gamma-CuTi-type TiAg; rev-vdW-DF2; energy of formation: -0.07 eV/atom; vs lab value: formation enthalpy = -3.199 kJ/mol (powder, direct synthesis calorimetry)
Al₄Sn (I4/m); mBEEF; energy of formation: 0.12 eV/atom
C₁₆H₁₅FN₂O₄ (P1̄); r²SCAN+rVV10; energy of formation: -0.27 eV/atom
Mn2IrO6 (P321); r²SCAN+U; energy of formation: -1.51 eV/atom
Rb₃YTh₂Te₆ (C2/m); r²SCAN+rVV10; energy of formation: -1.46 eV/atom
K₂InNpBr₈ (P2/m); r²SCAN+rVV10; energy of formation: -1.58 eV/atom
BaZnSi (P6̄m2); DFT-r2SCAN; energy of formation: -0.47 eV/atom
Hf₃S₃SeTe₂ (P31m); optB88-vdW; energy of formation: -1.50 eV/atom
Mg2MnWO6 (R3); PBE0; energy of formation: -2.42 eV/atom
Ba₃MnSn₂O₉ (P3̄m1); r²SCAN+U; energy of formation: -2.50 eV/atom
Rb₂P₂SO₅ (Imm2); DFT (LDA) (remark: doubtful: it includes the strain energy of another functional's geometry); energy of formation: -2.11 eV/atom
NiSn3 (P63/m); DFT-r2SCAN; energy of formation: 0.06 eV/atom